Compound	Space group	Case	expt.	Theory	Remark	Result
tantalum beryllium boride (TaBeB)	P-6m2	-	-	DFT (PBEsol)	-	square-wire resistivity ρ (w = 8 nm, T = 300 K, SOC included) 99.4 μΩ cm
B2 BeNi	-	-	-	DFT (PBEsol)	-	C44 149.2 GPa; Hill-averaged Poisson ratio 0.283; longitudinal wave velocity of the polycrystalline aggregate 7.120 km/s; polycrystalline transverse sound velocity 3.915 km/s; Θ_D (elastic) 633.5 K
lutetium scandium selenide (Lu2ScSe4)	Cmmm	-	-	r2SCAN+rVV10, for the best-conducting or the mean polarisation	-	lowest plasmon energy (best-conducting or mean polarization) 1.41 eV
Ir5Se6Br3	P1	-	-	HSE06 hybrid DFT	-	calculated bandgap 1.01 eV
calcium erbium tin telluride (CaEr4Sn4Te11)	C2/m	-	-	HSE06 hybrid DFT	4f levels left out	calculated smallest direct band-gap energy E_g,dir 1.58 eV
strontium cadmium silicide (SrCdSi)	P-6m2	-	-	PBE+D3(BJ)	-	E_f -0.33 eV/atom
tetragonal CuCr2O4	I41/amd	-	density = 5.4 g/cm³ (tetragonal, 298 K)	r2SCAN meta-GGA	-	ρ 5.47 g/cm³; energy above the lowest-energy combination of other phases 8 meV atom⁻¹; crystal binding energy relative to isolated atoms 5.13 eV/atom
B2AsSb	P-4m2	-	-	DFT (PBE)	-	calculated bandgap 0.85 eV
hafnium scandium boride (HfScB4)	Pmmm	-	-	DFT (PBEsol)	-	N(E) within ~0.4 eV of E_F 0.197 states/eV per atom; G_H 234.2 GPa; Hill Young's modulus E_H 526.2 GPa; maximum phonon frequency at Γ (simulation cell) 827.3 cm⁻¹; mixing energy relative to HfB2 and ScB2 in the P6/mmm structure -16.99 meV atom⁻¹; Hill-averaged Poisson ratio 0.124
hafnium zirconium titanium nitride (Hf2ZrTiN4)	P4mm	-	-	DFT (PBEsol)	-	ρ(300 K) 20.1 μΩ cm
LiCaOF	P4/nmm	-	-	r2SCAN meta-GGA	-	E_f -2.93 eV/atom
thallium magnesium oxide (Tl2MgO4)	Fd-3m	-	-	r2SCAN meta-GGA	-	atomic volume 14.0 Å³ per atom
In4Te2SeS	Pm	nanosheet, 1 ML	-	PBE+D3(BJ)	-	energy of cleavage 0.29 J m⁻²
NaCl-type SrO	-	(001) plane strained biaxially by +2.25%	-	DFT (PBEsol)	-	hole effective mass m_h* harmonically averaged over directions 0.829 m0; energy relative to the unstrained structure 9.801 meV atom⁻¹; average in-plane stress (tensile positive) 3.988 GPa
HfGeO4	P-4m2	-	HfGeO4 (I41/a): volume = 10.34 Å³/atom (diffraction)	DFT (PBEsol)	-	atomic volume 10.4 Å³ per atom
zinc blende AlAs	F-43m	(110) plane strained biaxially by -0.8%	-	PET-OMat-S (machine-learned potential)	-	energy relative to the unstrained structure 1.308 meV atom⁻¹; average in-plane stress (tensile positive) -1.135 GPa